Simulation summary

rhombohedral ordered Mg0.5Cd0.5Se (R3m)
functional: PBEsol
mean atomic volume: 27.2 Å³ per atom

Rb2ScInO4 (P-3m1)
functional: r2SCAN
mean atomic volume: 15.1 Å³ per atom

cubic ScN, uniaxially strained by +2.4% along [110]
functional: LDA
mean atomic volume: 11.0 Å³ per atom
measured: unstrained ScN (Fm-3m): volume 10.94 Å³/atom (diffraction)

Cu2CdHfTe4 (P-42m)
functional: r2SCAN
mean atomic volume: 30.1 Å³ per atom

Ca(HSO4)2·2H2O (P-1)
functional: r2SCAN+rVV10
mean atomic volume: 11.1 Å³ per atom

Ra2IBrF2 (P21/m)
functional: r2SCAN
mean atomic volume: 29.5 Å³ per atom

tetragonal Cs3CdH4F (I4/mcm)
functional: r2SCAN
mean atomic volume: 23.6 Å³ per atom

trigonal Ta2B (tantalum boride) (P-3m1)
functional: r2SCAN
mean atomic volume: 14.5 Å³ per atom
measured: Ta2B (I4/mcm): volume 13.56 Å³/atom (diffraction)

L10 NiCu
functional: PBEsol
mean atomic volume: 10.8 Å³ per atom

trigonal ordered AlP0.5Sb0.5 (P3m1)
functional: PET-MAD-S 1.6 (machine-learned potential)
mean atomic volume: 24.8 Å³ per atom

Be(OH)F (P212121)
functional: r2SCAN+rVV10
mean atomic volume: 8.3 Å³ per atom

Ti2Mo2SnC3 (P3m1)
functional: r2SCAN
mean atomic volume: 12.3 Å³ per atom

YMnRh (Imma)
functional: r2SCAN
mean atomic volume: 18.1 Å³ per atom

CdIn4Br6 (R32)
functional: r2SCAN+rVV10
mean atomic volume: 35.3 Å³ per atom

rock-salt MgS (Fm-3m), at 15 GPa
functional: PBEsol
mean atomic volume: 15.1 Å³ per atom
measured: MgS (Fm-3m) at ambient pressure: volume 17.61 Å³/atom (diffraction)

zinc-blende GaP (F-43m), -1.2% biaxial strain in the (001) plane
functional: PBE+D3(BJ)
mean atomic volume: 20.3 Å³ per atom
measured: unstrained GaP (F-43m): volume 20.24 Å³/atom (diffraction)

TiN (titanium nitride), under biaxial strain of +0.5% in the (110) plane
functional: SevenNet-0 (machine-learned potential)
mean atomic volume: 9.7 Å³ per atom
measured: unstrained TiN (Fm-3m): volume 9.49 Å³/atom (diffraction)

orthorhombic RuPtO4 (ruthenium platinum oxide) (Cmmm)
functional: SevenNet-0 (machine-learned potential)
mean atomic volume: 11.1 Å³ per atom

trigonal Ag-Pt compound AgPt (P-3m1)
functional: PET-OMAD-S (machine-learned potential)
mean atomic volume: 15.7 Å³ per atom

Ti2IrNiSi2 (Pmn21), +3% biaxial strain in the (100) plane
functional: PBEsol
mean atomic volume: 14.0 Å³ per atom

orthorhombic BaTiO3 (barium titanium oxide) (Cmc2_1)
functional: r2SCAN
mean atomic volume: 13.0 Å³ per atom
measured: BaTiO3 (R3m): volume 12.85 Å³/atom (diffraction)

Lu2WO6 (P2/c)
functional: HSE06
mean atomic volume: 12.0 Å³ per atom
measured: volume 11.96 Å³/atom (300 K, diffraction)

rhombohedral MgWP2 (magnesium tungsten phosphide) (R-3m)
functional: r2SCAN+rVV10
mean atomic volume: 16.1 Å³ per atom

VMnB (P-62m)
functional: PBE
mean atomic volume: 9.6 Å³ per atom

Ta2WOs (Fm-3m)
functional: PBE
mean atomic volume: 16.6 Å³ per atom

tetragonal WGe2 (tungsten germanide) (I4/mmm)
functional: PBE
mean atomic volume: 15.4 Å³ per atom

cubic Li-Ca-In compound LiCa2In (Fm-3m)
functional: r2SCAN
mean atomic volume: 28.8 Å³ per atom

B2 BePd (Pm-3m)
functional: PBE
mean atomic volume: 11.3 Å³ per atom
measured: volume 11.13 Å³/atom (diffraction)

hexagonal Mg-Sn compound Mg3Sn (P6_3/mmc)
functional: r2SCAN
mean atomic volume: 22.2 Å³ per atom

tetragonal Ce3Ni2B2N3 (I4/mmm)
functional: PBE
mean atomic volume: 13.0 Å³ per atom
measured: volume 13.01 Å³/atom (diffraction)

Ba3NbN3 (P63/m)
functional: PBEsol
mean atomic volume: 23.8 Å³ per atom

hexagonal LiY3SiS7 (P6_3)
functional: r2SCAN
mean atomic volume: 20.0 Å³ per atom